## YScGa4 (space group Immm, No. 71)
DFT (r2SCAN) results
stiffness matrix element C44: 54.0 GPa
stiffness matrix element C55: 65.7 GPa
stiffness matrix element C66: 53.4 GPa

## TiZr5C3 (space group R3, No. 146), lattice parameters set to TiTa5C3 values
DFT (r2SCAN) results
average DOS within approximately ±0.2 eV of the Fermi level: 0.647 states/eV per atom

## magnesium germanium arsenide (100)/zinc germanium arsenide (100), fit 2
r2SCAN+rVV10 with dielectric-dependent hybrid r2SCAN band edges results
remark: not checked against measurements
valence band offset of MgGeAs2 with respect to ZnGeAs2: -0.47 eV
conduction band offset of MgGeAs2 with respect to ZnGeAs2: 0.24 eV

## YbGa2Al2 (space group I4/mmm, No. 139)
DFT (r2SCAN) results
unscreened plasma energy of the conduction electrons: 4.10 eV
unscreened plasma energy (minimum over polarisation directions): 3.48 eV
energy of the lowest plasmon mode: 14.13 eV
fraction of incident sunlight absorbed by an opaque specimen: 40 %
luminous transmittance of a 10 nm thick film: 17 %
spectral width of the indefinite-permittivity range: 0.00 eV

## Ce3AlCrS7 (space group P63, No. 173)
DFT (r2SCAN) results
calculated Eg (insulating spin channel): 2.78 eV

## C4H12Br4CuN2 (space group C2/c, No. 15)
r2SCAN+rVV10 results
mean atoms-in-molecules (AIM) basin volume for N: 10.4 Å3
mean atoms-in-molecules (AIM) basin volume for H: 4.9 Å3
mean atoms-in-molecules (AIM) basin volume for Cu: 14.5 Å3
mean atoms-in-molecules (AIM) basin volume for C: 7.7 Å3
mean atoms-in-molecules (AIM) basin volume for Br: 39.5 Å3

## Sc8PtGa2 (space group C2/m, No. 12)
DFT (r2SCAN) results
bulk modulus B: 73 GPa

## AlWO4 (space group C2/m, No. 12), missing tungsten atom
hybrid DFT (HSE06) results
(2+/2−) defect level above the top of the valence band: 1.37 eV
(2+/2−) defect level below the bottom of the conduction band: 0.97 eV

## In7Te10 (space group R32, No. 155), (0001)-plane biaxial strain: +0.75%
DFT (r2SCAN) results
cell length a: 15.38 Å
unit-cell parameter c: 19.15 Å
theoretical density: 5.280 g/cm3
mean distance to the closest neighbouring atom: 2.792 Å
smallest first-neighbour distance of tellurium: 2.744 Å
first-shell Te bond distance (max.): 2.875 Å
experiment: unstrained In7Te10 (R32): a = 14.873, c = 18.91 Å (diffraction)

## Tl3SnV2F9 (space group P-3m1, No. 164)
r2SCAN+U results
net magnetization: 0.00 μ_B/atom

## Pb2CrCl6 (space group P21/c, No. 14)
r2SCAN+U+rVV10 results
Vzz at the Pb nucleus: -7.46 ×10²¹ V/m²
quadrupole asymmetry parameter for lead: 0.85
Vzz at the Cr nucleus: -4.83 ×10²¹ V/m²
quadrupole asymmetry parameter for chromium: 0.23
magnitude of e²qQ/h at the Cr site: 17.5 MHz
highest nuclear quadrupole resonance frequency of chromium: 8.85 MHz

## Cs2AlF5 (cesium pentafluoroaluminate) (space group Pmn21, No. 31)
r2SCAN with spin–orbit coupling results
valence-band spin splitting Δv: 1 meV
CB spin splitting: 0.00 meV